First-principles data

Zr3GeN [Cmcm, orthorhombic] was studied in DFT (PBEsol) (remark: without LO-TO splitting), where its highest phonon wavenumber at q = 0 (without LO–TO splitting) equals 560 cm^-1.
When Dy2O3 (Mn2O3 type, Ia-3) is measured, the longitudinal speed of sound is 5.382 km/s (polycrystal, 298 K, resonance), the transverse speed of sound is 2.809 km/s (polycrystal, 298 K, resonance) and the Debye temperature is 377.9 K (polycrystal, 298 K, from elastic constants). Within r2SCAN meta-GGA, B-type Dy2O3 is found to have a K/μ of 2.26, a longitudinal speed of sound of 5.31 km s⁻¹, a transverse sound velocity of 2.80 km s⁻¹, an average sound velocity of 3.13 km s⁻¹, a θD of 390 K and an amorphous limit of the lattice thermal conductivity of 1.1 W m-1 K-1.
the Co-Rh-In compound Co3RhIn4 [Im-3m, cubic] was studied in r2SCAN meta-GGA, where its formation energy equals 0.0 eV/atom.
Zn incorporated on the Ga sublattice next to a Li interstitial defect in beta-Ga2O3 [C2/m, monoclinic] was studied in PBE0, where its (+2/+1) defect level above the top of the valence band equals 0.77 eV and its (+1/0) defect level above the top of the valence band equals 0.89 eV.
Within Meep, on r2SCAN+rVV10 with the gap of HSE06, stannite Cu2CdGeSe4 [I-42m] is found to have an extinction ratio of the wire grid at 365 nm of 12.4 dB and a WGP transmittance at 365 nm of 77 %.
Within r2SCAN meta-GGA, YIr3P (yttrium iridium phosphide) [I4mm, tetragonal] is found to have a real part of the relative permittivity at 633 nm of -2.6 and an absorptive part ε2 of the complex permittivity for 633 nm light of 21.
A (20-21)-oriented surface of Mo-Ru compound MoRu3 [P63/mmc, hexagonal] was studied in r2SCAN meta-GGA, where its workfunction equals 4.8 eV.
Within SOGGA, PrAuO3 (praseodymium gold oxide) [R-3c, rhombohedral] (remark: doubtful: the cell isn't fully relaxed) is found to have a magnetic moment per atom of 0.3 μ_B/atom.
Within HSE06 hybrid DFT, CaMg3Ge8 (calcium magnesium germanide) [R-3m, rhombohedral] is found to have a volume per atom of 22 A^3/atom.
Within r2SCAN+rVV10 with HSE06 band edges, WSSe/MoTe2 bilayer (remark: this method failed a lab check: barrier for holes) is found to have a VBO (MoTe2 relative to WSSe) of 0.160 eV.
In experiments on GaPO4 (P3121), the electronic permittivity is 2.57 (optical). In experiments on GaPO4 (cristobalite type), the refractive index is 1.56 (at 589 nm). idealized high-cristobalite GaPO4 was studied in r2SCAN+D3(BJ), where its lowest zone-center optical phonon frequency (negative if imaginary) equals -134.1 cm^-1, its mean clamped-ion dielectric constant equals 2.051, its orientationally averaged refractive index in the long-wavelength limit equals 1.432 and its Δn (ne − no) equals 0.000.
CoAl2Si2 (cobalt aluminum silicide) [C2/m, monoclinic] was studied in HSE06 hybrid DFT (remark: doubtful: it includes the strain energy of another functional's geometry), where its formation energy equals -0.2 eV/atom.